First-principles data

Within r2SCAN+U, monoclinic CaNiO4Sc in P2_1/c, #14 is found to have a density of 4.39 g/cm³ and an energy above competing phases of 36 meV/atom.

Within r2SCAN+U, monoclinic F4GeMn in C2/c, #15 is found to have a distance to the next valence band of its spin of 0.19 eV.

monoclinic F2HgInTl in P2_1/m, #11 was studied in HSE06, where its theoretical band gap equals 0.2 eV.

Within r2SCAN+rVV10, orthorhombic CuGaLa2Se5 in Cmc2_1, #36 is found to have a theoretical least direct gap of 0.88 eV.

hexagonal Al6Ti2Y in P6/mmm, #191 was studied in HSE06, where its density of states within about 0.2 eV of the Fermi level equals 0.385 states/eV per atom, its shear modulus (Hill average) equals 64.58 GPa, its Young's modulus (Hill average) equals 159.8 GPa, its elastic constant C11 equals 190.9 GPa, its elastic constant C12 equals 67.61 GPa and its elastic constant C13 equals 63.35 GPa.

Within r2SCAN, tetragonal N2Sr in I4/mmm, #139 is found to have a wavelength (dip in reflectance) of 540 nm and a reflectance (dip in reflectance) of 41 %.

YbGa2H2 in P-3m1 was studied in r2SCAN, where its quadrupole coupling size (H) equals 0.030 MHz and its highest NQR line (H) equals 0.023 MHz.

Within r2SCAN+U ΔSCF, scaled to measurement, tetragonal Ca3O5Si in P4/nmm, #129 is found to have an estimated energy of Ce³⁺'s lowest 4f-5d absorption of 3.11 eV.

Within r2SCAN+U, orthorhombic Ni2O7S in Pmn2_1, #31 is found to have an energy above hull of 243 meV/atom and a density of 4.20 g/cm³.

Within r2SCAN, PrFeGe3 in I4mm is found to have a states at the Fermi level of 0.30 per eV per atom.

Within r2SCAN, monoclinic Ge2RhSr2 in C2/m, #12 is found to have a mean Bader basin volume (Sr) of 20.6 Å³, a mean Bader basin volume (Rh) of 24.4 Å³ and a mean Bader basin volume (Ge) of 29.3 Å³.

Within r2SCAN, Pt2Bi3Sb in P21 is found to have a density of 12.55 g/cm³, an energy above competing phases of 18 meV/atom, a cohesive energy of 3.78 eV/atom and a states at Fermi level of 0.25 per eV per atom.

Within r2SCAN, TiFe4Ga3 in Pmmm is found to have a log moment slope with log volume of 0.94 and a hydrostatic bulk modulus of 128 GPa.

Within PET-MAD-S 1.6 (machine-learned potential), orthorhombic Ag2BiSnTe4 in Imma, #74 (Imma atomic arrangement with 62% mixed pairs) is found to have a highest zone-centre vibration of the computed cell of 145.2 cm⁻¹ and an energy relative to the P2/m order of 55.30 meV/atom.

Within r2SCAN, monoclinic BaInIr in P2_1/c, #14 is found to have an interband ε2 (3 eV) of 10 and an interband ε2 (5 eV) of 5.0.

Within r2SCAN, Cr4C3N in Fmm2 is found to have a density of 6.62 g/cm³, an energy above competing phases of 112 meV/atom, a cohesive energy of 5.30 eV/atom and a states at Fermi level of 0.28 per eV per atom.

Within r2SCAN+rVV10, monoclinic Fr3H5K2 in C2/m, #12 is found to have a nearest neighbours (K–H) of 2.84 Å and a nearest neighbours (Fr–H) of 3.05 Å.

tetragonal Al4PdY2Zn3 in P-4m2, #115 was studied in r2SCAN, where its bulk modulus equals 92 GPa.

monoclinic O8SmTlW2 in C2/c, #15 was studied in r2SCAN, where its electron density of states mass equals 3.2 m_e, its effective density of conduction states at 300 K equals 1.5e+20 per cm³, its distance to the next conduction band equals 0.20 eV, its hole mass equals 1.7 m_e, its hole density of states mass equals 1.6 m_e and its effective density of valence states at 300 K equals 5.1e+19 per cm³.

Within r2SCAN+U and HSE06, monoclinic FeO8V3 in Cm, #8 (remark: signs depend on the cell's orientation) is found to have a piezoelectric stress coefficient (e31) of -0.75 C/m², a piezoelectric stress coefficient (e32) of -0.53 C/m², a piezoelectric stress coefficient (e33) of -1.35 C/m² and a piezoelectric stress coefficient (e35) of 0.04 C/m².

Within PBEsol, tetragonal AgAlTe2 in P-4m2, #115 is found to have a theoretical smallest direct gap of 0.543 eV. In the lab, AgAlTe2 (I-42d) shows a band gap of 2.3 eV.

Within r2SCAN with HSE06 band edges, InP (110) contacted by Pd (remark: this method failed a lab check: a barrier's change between two contacts on one III–V crystal; this method failed a lab check: a barrier's change between two nitrides or other such compounds on Si or Ge) is found to have an electron barrier of 0.40 eV and a hole barrier of 0.94 eV. When Pd on InP is measured, the Schottky barrier for electrons is 0.41 eV (300 K, n-type, highest reported value) and the Schottky barrier for holes is 0.82 eV ((100) face, 300 K, p-type, chemically etched surface, I-V).

tetragonal ordered SnTe0.8S0.2 in I4/mmm, #139 was studied in r2SCAN+rVV10, where its band centre from the Fermi level (filled shells, Te 5p) equals -3.30 eV, its electrons per atom (filled shells, S 3p) equals 4.6 and its band centre from the Fermi level (filled shells, S 3p) equals -3.56 eV.

Ti2Pt in I4/mmm was studied in PBEsol, where its volume equals 15 Å³/atom.